Crystal	Space group	Case	Method	Remark	Result	lab value
WMoS4	P-3m1	-2% biaxial strain in the (0001) plane	CHGNet 0.3.0+D3(BJ) (machine-learned potential)	-	strain energy per atom 10.33 meV per atom; avg. in-plane stress (+ = tension) -4.786 GPa	-
WSiC2	P3m1	-	MACE-MPA-0 (machine-learned potential)	without LO-TO splitting	highest phonon wavenumber at q = 0 (without LO–TO splitting) 653 cm-1	-
BaGaGeH	P3m1	-	MS2	-	volume 21.1 Å^3/atom	-
Ba4AuGaSn2	Amm2	-	r2SCAN+rVV10	-	magnetic moment 0.04 μB/atom	-
K3BF6	Fm-3m	-	HSE06 hybrid DFT	-	calculated Eg 8.61 eV	-
NaLiBa2H6	Fm-3m	-	G0W0 with the Bethe-Salpeter equation (from r2SCAN)	-	calculated G0W0+BSE optical gap 3.95 eV; lowest G₀W₀-BSE excitation energy at Q = 0 3.95 eV; calculated Eb of the optical-gap exciton 0.22 eV	-
SrNi5GaP2	Cmcm	-	r2SCAN meta-GGA	-	ΔHf -0.65 eV/atom	-
Sr2WRe2O12	Pba2	-	r2SCAN meta-GGA	-	calculated Eg 2.93 eV	-
CdCl2	R-3m	sheet, 3 layers	PBE+D3(BJ)	-	cleavage energy Ecl 0.20 J m-2	-
K3NaP2O6F2	P-3m1	-	HSE06 hybrid DFT	-	calculated smallest direct band-gap energy Eg,dir 6.62 eV	-
Ba2ZrTiO6	Fm-3m	+0.8% biaxial strain in the (110) plane	DFT (PBEsol)	-	average high-frequency dielectric constant 5.691; n∞ (orientational average) 2.386	-
RbNaZrF6	C2/m	-	r2SCAN0	-	volume 13.8 Å^3/atom	-
MgPdPt(111) slab	Cmmm	-	r2SCAN meta-GGA	-	surface energy per unit area 1.60 J m-2	-
indium selenide bromide (InSeBr)	Pmmn	-	r2SCAN+rVV10	-	energy separation between the highest and second-highest valence bands at the VBM k-point 0.75 eV; smallest splitting between the lowest and next conduction bands near the conduction band minimum 0.00 eV; minimum splitting between the top two valence bands near the VBM 0.66 eV; average in-plane me* 0.48 m_0	-
RbAl(SeO4)2	C2/m	-	r2SCAN meta-GGA	-	ε_elec from r2SCAN 2.41	-
tetragonal lanthanum oxychloride	-	-	r2SCAN meta-GGA	-	volume 19.6 Å^3/atom	volume = 19.47 Å³/atom (293 K, diffraction)
KNaNi2O4	Cm	-	r2SCAN+U	-	highest magnetic moment on any atom 1.01 μ_B; saturation magnetization 0.00 T; E(lowest non-FM order) − E(FM) -5 meV per magnetic atom	-
ZrBe2	Fd-3m	-	r2SCAN meta-GGA	-	highest magnetic moment on any atom 0.57 μ_B; saturation magnetization 0.31 T; magnitude of the spin polarization at the Fermi level 7 %; E(lowest non-FM order) − E(FM) 15.2 meV per magnetic atom	-
rhombohedral sodium azide	-	+1% uniaxial strain along [11-20]	PBEsol+D3(BJ)	-	hole effective mass mh* harmonically averaged over directions 2.371 m_0	-
Mo2Se3S	P3m1	gap: HSE06, wavelength: 589, thickness: 500	r2SCAN+rVV10	-	calculated Kane energy at the minimum direct band gap 0.09 eV	-
Li2CeSi2	I4/mmm	-	DFT (PBE)	-	ρ_calc 3.72 g/cc; energy relative to the most stable decomposition products 21 meV per atom; cohesive energy 3.80 eV/atom; DOS at the Fermi level 0.81 per eV per atom	-
C4S4Cl2	P1	-	rev-vdW-DF2	-	magnetic moment 0.00 μB/atom	-
ScInAl2O6	R3	-	DFT (PBEsol)	-	me* 0.39 m_0	-
ScTeI	P2_1/m	-	r2SCAN+D4	-	DOS effective mass of electrons mde 2.79 m_0; smallest splitting between the lowest and next conduction bands near the conduction band minimum 0.00 eV; smallest principal value of the conduction-band effective mass tensor 0.88 m_0; m*e along the heaviest axis 5.95 m_0; vertical energy gap from the conduction band edge to the next band up 0.06 eV; hole density-of-states effective mass 1.21 m_0	-